Computed values

C16H11Cl2CuN3O2 (P-1) | DFT-HSE06 | calculated bandgap energy: 3.3 eV
Al₃CoY₂ (#166) | DFT-r2SCAN | elastic stiffness constant C11: 171 GPa | elastic stiffness constant C12: 49.1 GPa | elastic stiffness constant C13: 41.0 GPa | elastic stiffness constant C33: 168 GPa | elastic stiffness constant C44: 59.7 GPa | elastic stiffness constant C14: -0.1 GPa
zirconium tin carbide MAX phase (#194), (0001) facet, Zr-terminated, with C beneath | DFT-r2SCAN | electron work function: 4.5 eV
Zr2AgZn6 (P6/mmm) | SG4 | lowest zone-center optical phonon frequency (negative if imaginary): 87.42 cm-1
ordered TiRhAs₀.₇₅P₀.₂₅ (#215) | TPSS | mh* (harmonic average over directions): 0.594 m0 | mixing energy relative to TiRhAs and TiRhP in the F4̄3m structure: 3.488 meV per atom
Ba₂IrO₆Sr (#225) | GAM | cell volume per atom: 16 Å³/atom; vs experiment: Ba2IrO6Sr (R-3m): volume = 15.63 Å³/atom (298 K, diffraction)
Ba2PtZrO6 (Fm-3m), Nb on Zr's site | DFT-HSE06 (remark: further charges may be stable) | (1+/0) thermodynamic transition level above the valence band edge: 2.40 eV | (1+/0) thermodynamic transition level below the conduction band edge: 0.91 eV
BiHf₂InPd₂ (#122), electron carriers | r2SCAN + SOC (remark: The undoped crystal's own electrons and holes change the coefficient by 10 μV/K or more up to 10¹⁹ per cm³ at 600 K and up to 10²⁰ at 900 K, and the second set's often at heavier doping and lower temperature too. Those values hang on the gap, and on giving electrons and holes the same relaxation time. HSE06 gives these bands a gap of 0.46 eV) | S (900 K, doping 1e+18 cm⁻³): -45 μV/K | S (900 K, doping 1e+19 cm⁻³): -104 μV/K | S (900 K, doping 1e+20 cm⁻³): -256 μV/K | S (900 K, doping 1e+21 cm⁻³): -121 μV/K
AlGaPt₂Rh (#65), 1/1 SL | WC (remark: doubtful: the k-mesh, or the interpolation on it, may be too coarse) | electronic DOS in a window of about ±0.4 eV centered on the Fermi energy: 0.292 states/eV per atom
amorphous Al30Si30Mg26P14 oxide | r2SCAN+rVV10 (remark: a learned potential made the glass) | minimum thermal conductivity at 300 K (Cahill-Pohl model): 1.2 W m⁻¹ K⁻¹ | glass-limit thermal conductivity from Cahill's formula for T ≫ ΘD: 1.4 W m⁻¹ K⁻¹ | longitudinal acoustic velocity: 6.42 km s⁻¹ | transverse speed of sound: 3.63 km s⁻¹
CsCl-type thallium bromide | r2SCAN+D4 | formation energy per atom: -1.0 eV/atom; vs experiment: formation enthalpy = -41.9 kcal/mol (298 K)
ScVO₄ (scandium vanadate) (#141), temperature: 300 | Boltzmann equation in PET-MAD, on a structure that the potential relaxed and DFT didn't | average lattice thermal conductivity at 300 K from the Boltzmann transport equation with a machine-learned potential: 4.19 W m⁻¹ K⁻¹ | κL along the highest-κL direction (BTE, MLIP, 300 K): 4.54 W m⁻¹ K⁻¹ | LTC in the most thermally resistive direction at 300 K from the phonon Boltzmann equation with MLIP force constants: 4.01 W m⁻¹ K⁻¹ | lattice thermal conductivity anisotropy ratio κ_max/κ_min at 300 K (BTE, machine-learned potential): 1.13 | direction-averaged LTC in the isotopically pure limit at 300 K (MLP-based phonon BTE): 4.19 W m⁻¹ K⁻¹ | average phonon linewidth-to-frequency ratio at 300 K from the Boltzmann transport equation with a machine-learned interatomic potential: 3.51 %
Al₃Ca₂Ir (#194) | DFT-r2SCAN | reflectivity at 450 nm: 54 % | reflectivity at 550 nm: 49 % | reflectivity at 633 nm: 53 % | reflectivity at 650 nm: 52 %
Ba₂La₂O₁₃Si₄ (#2) | DFT-r2SCAN | 5p-projected electron count per Ba site in the occupied bands: 5.9 | Ba 5p-band center vs. VBM (occupied states): -10.37 eV | 5d-projected electron count per La site in the occupied bands: 1.1 | La 5d-band center vs. VBM (occupied states): -2.46 eV | 4f-projected electron count per La site in the occupied bands: 0.2 | La 4f-band center vs. VBM (occupied states): -1.48 eV
B₆CrLi₂MgP₁₂Re₂ (#8) | DFT-r2SCAN | crystallographic density Dx: 4.61 g/cm3 | energy above the convex hull of competing phases: 87 meV per atom | cohesive energy (E_coh): 4.68 eV/atom
Cs₂H₁₂N₆Sn (#147), aluminum-for-tin substitution | r2SCAN+rVV10 with HSE06 band edges | (0/1-) thermodynamic transition level above the valence band edge: 2.39 eV | (0/1-) thermodynamic transition level below the conduction band edge: 1.86 eV
vertical CdI₂/Cu₂WS₄ heterostructure of monolayers | r2SCAN+rVV10 with HSE06 band edges (remark: this method failed a lab check: barrier for holes) | VBO (Cu₂WS₄ − CdI₂): 0.307 eV
Ag2CuSiTe4 (I-4) | r2SCAN+rVV10 | reflectivity at 450 nm: 27 % | reflectivity at 550 nm: 25 % | reflectivity at 633 nm: 24 % | reflectivity at 650 nm: 25 %
cubic Laves phase HoPt₂ | DFT-r2SCAN | density of states at the Fermi energy including spin-orbit interaction: 0.45 per eV per atom
Al₃La₃RuSn₂ (#189) | DFT-r2SCAN | calculated bandgap energy: 0.0 eV
Sc4Ti2In3N3 (C2/c) | DFT-r2SCAN | calculated bandgap energy: 0.0 eV
Y2SnSe2 (P4/nmm) | rev-vdW-DF2 | crystallographic density Dx: 6.07 g/cm3 | energy above the convex hull of competing phases: 22 meV per atom | DOS(EF): 0.34 per eV per atom
half-Heusler FeSbV, Sb-121 Mossbauer data | DFT-r2SCAN | δ(Sb) relative to InSb: 2.99 mm/s | signed quadrupole coupling constant (QCC) of Sb: 0.00 mm/s
I₆Na₂Pt (#148) | r2SCAN+rVV10 | energy above hull (E_hull): 7 meV per atom | cohesive energy (E_coh): 2.64 eV/atom | crystallographic density Dx: 5.31 g/cm3 | formation energy per atom including spin-orbit coupling: -0.724 eV/atom
hexagonal Zr(0001) grown on cubic ZnGa₂O₄(111) | r2SCAN+rVV10 (remark: this method failed a lab check: work of separation) | work per unit area to separate the interface into two free surfaces: 4.13 J/m2
Pd₅Pt₃ (#166) | DFT-r2SCAN | Im ε_inter at ħω = 0.5 eV: 112 | Im ε_inter at ħω = 0.75 eV: 63 | Im ε_inter at ħω = 1 eV: 48 | Im ε_inter at ħω = 1.25 eV: 38 | Im ε_inter at ħω = 1.5 eV: 28 | Im ε_inter at ħω = 2 eV: 18
BaSnF6 (Fm-3m), (001) surface, 4.5 Å film | TASK | calculated bandgap energy: 8.0 eV
Ga₂NbV₅ (#55) | DFT-r2SCAN | 4d-projected electron count per Nb site in the occupied bands: 4.5 | barycentre of the filled part of the Nb 4d band referenced to the Fermi energy: -2.07 eV | 3d-projected electron count per V site in the occupied bands: 3.9 | barycentre of the filled part of the V 3d band referenced to the Fermi energy: -1.46 eV | 4s-projected electron count per Ga site in the occupied bands: 1.1 | barycentre of the filled part of the Ga 4s band referenced to the Fermi energy: -7.26 eV
K2HfNbO6 (Fm-3m) | DFT (LDA) | cell volume per atom: 13 Å³/atom
AgMgTi₄Zr₆ (#139) | PET-MAD-S 1.6 (machine-learned potential) (remark: doubtful: it relaxed to a cell whose proportions differ from the given one's by over 8%) | GH: 21.99 GPa | E_VRH: 60.28 GPa | C11: 86.11 GPa | C12: 74.51 GPa | C13: 71.18 GPa | C33: 91.34 GPa
Ba₃NbO₉Sc₂ (#164) | DFT-r2SCAN (remark: metallic, and in good metals electrons carry most of the heat) | ratio of bulk modulus to shear modulus: 1.75 | longitudinal sound velocity: 6.69 km s⁻¹ | S-wave velocity VS: 3.81 km s⁻¹ | Debye sound velocity vD: 4.24 km s⁻¹ | Debye temperature: 521 K | minimum lattice thermal conductivity: 1.4 W m⁻¹ K⁻¹
C₅H₁₁NO₂ (#14), P = 6 GPa | DFT (LDA) | calculated lowest direct band-gap energy E_dir: 5.673 eV